Computed values

Al3FeMnZn (space group I4/mmm, #139) | DFT (PBEsol) | volume: 13 Å³/atom
antiperovskite InNSc3 | DFT (r2SCAN) | phonon-limited resistivity at 300 K along the best direction in r2SCAN, with any correction for spin-orbit coupling: 21.44 μΩ cm
AuBiCa4 (space group P21/m, #11) | DFT (r2SCAN) | mean Bader charge (Ca): 1.26 e | mean Bader charge (Au): -2.79 e | mean Bader charge (Bi): -2.25 e
Mg3Y2 (space group P4/mmm), neutral Mg vacancy (site 3 of 4), 40-atom cell, Y-rich | DFT (PBEsol) | formation energy: 1.1 eV
Hf3Pt4 (space group I4/mmm, #139) | DFT (PBEsol) | formation energy: -1.0 eV/atom
Mn2Ni9Sb (space group P4/mmm, #123) | DFT (r2SCAN) | log moment slope with log volume: 0.77 | hydrostatic bulk modulus: 183 GPa
C8H4F4N2O (space group P-1, #2) | r²SCAN+rVV10 | volume: 10 Å³/atom; vs experiment: volume 11.01 Å³/atom (296 K, diffraction)
AuBaCu2Pt2 (space group Cccm, #66) | SG4 | density of states within about 0.4 eV of the Fermi level: 0.427 states/eV per atom | energy of mixing from BaPt2Au3 and BaPt2Cu3 in the P6/mmm structure: -11.52 meV/atom
Ni6Pt5V (space group Immm, #71), neutral vanadium-on-platinum antisite defect (site 2 of 3), supercell size: 36 atoms | hybrid DFT (HSE06) | density of states within about 0.4 eV of the Fermi level: 0.705 states/eV per atom
Ca2MgO3 (space group Immm, #71), pressurized to 1.5 GPa | DFT (r2SCAN) | static dielectric constant: 74
Ge8S3Se3Te2 (space group Cm), sheet, 2 layers | hybrid DFT (HSE06) (remark: doubtful) | surface ionization energy: 4.7 eV
AlLaSr (space group P63/mmc, #194) | DFT (r2SCAN) | plasma frequency: 1.23 eV | rms Fermi velocity: 3.04 ×10⁵ m/s | resistivity times mean free path: 106 ×10⁻¹⁶ Ω m² | lowest plasma frequency: 1.17 eV | highest plasma frequency: 1.36 eV | resistivity times mean free path along best axis: 78.6 ×10⁻¹⁶ Ω m²